Task: estimate the r²SCAN result for TlCu2S2 (space group No. 139).
Answer: mean atomic volume 19.3 Å³/atom
In experiments on it, the volume is 19.09 Å³/atom (diffraction).

Task: estimate the GGA-PBEsol result for Co (space group Fd-3m).
Answer: mean atomic volume 11.0 Å³/atom
When Co (Fm-3m) is measured, the volume is 11.13 Å³/atom (291 K, diffraction).

Q: What does r2SCAN+rVV10 give for LiOH·2H2O (space group No. 43)?
A: The mean atomic volume is 7.4 Å³/atom.

Task: estimate the r²SCAN result for HfIr3 (space group Pm-3m).
Answer: mean atomic volume 15.3 Å³/atom
Experiment gives it a volume of 15.13 Å³/atom (diffraction).